Measured properties

Researchers measured PuNi5 (CaZn5 type, P6/mmm, 6 atoms per cell, X-ray diffraction) and found that its cell volume is 81.71 Å³.
When MnTe (NiAs type, P63/mmc, 4 atoms per cell) is measured, the cell volume is 99.41 Å³.
When Sb2Os (Pnnm, 6 atoms per cell, diffraction) is measured, the cell volume is 125.7 Å³.
When CeC2 (I4/mmm, 6 atoms per cell, diffraction) is measured, the cell volume is 97.26 Å³.
Researchers measured CuS2 (pyrite, Pa-3, Z = 4) and found that its cell volume is 194.1 Å³.
When InGaS3 (Cmc21, Z = 4) is measured, the cell volume is 449.9 Å³.
When Ga3Sm5 (Cr5B3 type, I4/mcm, Z = 4) is measured, the cell volume is 864.1 Å³.
When CsCuP3H8O13 (P-1, Z = 2, diffraction) is measured, the cell volume is 606.1 Å³.